Formula & Space group & System & Method & Mean atomic volume [A^3/atom] & experimental value \\
\hline
lanthanum tantalate (LaTaO4) & I41/amd & - & PET-OMAD-S+D3(BJ) (machine-learned potential) & 16.5 & LaTaO4 (Cmc21): volume = 13.70 Å³/atom (diffraction) \\
platinum lead silicide (Pt5PbSi) & P4/mmm & - & r2SCAN & 16.4 & - \\
potassium sodium gallium antimonide (K6Na3GaSb4) & P63/mmc & - & r²SCAN+rVV10 & 32.9 & - \\
ordered HfAuIn0.5Ga0.5 & P-4m2 & - & PBEsol & 20.8 & - \\
lanthanum niobium oxide (LaNb2O6) & C2/m & - & r2SCAN & 14.2 & - \\
Ge3Si2C & P3m1 & +0.5% (10-10) biaxial strain & LDA & 17.9 & - \\
ordered Ga0.5Al0.5Se & C2/c & - & r²SCAN+rVV10 & 26.3 & - \\
lithium oxide (Li4O) & P-3m1 & - & r2SCAN & 13.5 & - \\